Calculated properties

Crystal & Symmetry & System & Functional & Remark & Atomic volume [Å3/atom] & experimental value \\
\hline
ordered VGa0.5Al2.5 & P4/mmm & - & r2SCAN & - & 14 & - \\
B2 Cs4 O5 & Cm & - & r2SCAN & - & 22 & - \\
PtAg3 & Pm-3m & +1% biaxial strain in the (111) plane & mBEEF & - & 17 & - \\
F2 Mn1 Te1 & R-3m & - & r2SCAN+U+rVV10 & - & 21 & - \\
ordered Ba0.5Sr0.5O4 & P2/m & 1/1 superlattice & SevenNet-0 (machine-learned potential) & doubtful: it relaxed to a cell whose proportions differ from the given one's by over 8% & 19 & - \\
MgMnP2O7 & P-1 & - & r2SCAN+U & - & 11 & - \\
Pd3InSb2 & Cmcm & - & r2SCAN & - & 20 & - \\
silicon mononitride & Pnnm & - & r2SCAN & - & 12 & - \\
Cs4 O5 Ru1 & C2 & - & r2SCAN & - & 23 & - \\
Pt2Sb & C2/m & - & r2SCAN & - & 18 & - \\
Rn & Im-3m & at 6 GPa & r2SCAN+D3(BJ) & - & 43 & - \\
SrMnF4 & Cmcm & - & r2SCAN+U & - & 16 & - \\
Ni2 Sc2 Sn1 & Cmmm & - & r2SCAN & - & 17 & Ni2 Sc2 Sn1 (P4/mbm): volume 17.00 Å³/atom (diffraction) \\
Ag1 Ga1 Se3 Zn1 & C222_1 & - & r2SCAN & - & 24 & - \\
CsLaTi2O6 & C2/m & - & LDA & - & 17 & - \\
B6 Li1 N4 & P-3m1 & - & r2SCAN & - & 10 & - \\
As2 Pt2 Sr1 & P2_1/c & - & r2SCAN+rVV10 & - & 20 & - \\
Ge1 Si5 Sn6 & P3m1 & biaxially strained by -0.75% in the (11-20) plane & GFN1-xTB (tight binding) & - & 27 & - \\
C3 Tb2 W2 & C2/m & - & r2SCAN & - & 15 & - \\
Ag4 In9 Y11 & Cmmm & - & r2SCAN & - & 25 & - \\
Al3 Co4 Ti2 & P-3m1 & - & r2SCAN & - & 13 & - \\
Ba1 F12 K2 Zn3 & R-3m & - & r2SCAN & - & 15 & - \\
Ge3 Nb2 Zr2 & C2/m & biaxially strained by +1.5% in the (001) plane & PBEsol & - & 18 & - \\
Cs1 Ge1 O1 Rb1 Se2 & P-1 & - & r2SCAN+rVV10 & - & 32 & - \\
Hf15 O48 Pd1 Zn16 & R3 & - & HSE06 & - & 12 & - \\
HfV3C4 & Pm-3m & - & PBEsol & - & 10 & - \\
C3 Ta2 Zr1 & Immm & - & r2SCAN & - & 12 & - \\
4H-germanium carbide & - & [0001] axis strained uniaxially by -3% & r2SCAN+D3(BJ)-ATM & - & 12 & - \\
H1 Se1 Te1 V1 & R3m & - & r2SCAN+rVV10 & - & 17 & - \\
MoO3 & P31c & - & HSE06 & - & 13 & MoO3 (Pnma): volume 12.68 Å³/atom (diffraction) \\
Ba4 I2 Pt1 Se1 & P2/m & - & MACE-MPA-0 (machine-learned potential) & - & 41 & - \\
C5H5CuN6O & P2_1/c & - & r2SCAN+rVV10 & - & 10 & volume 10.86 Å³/atom (298 K, diffraction) \\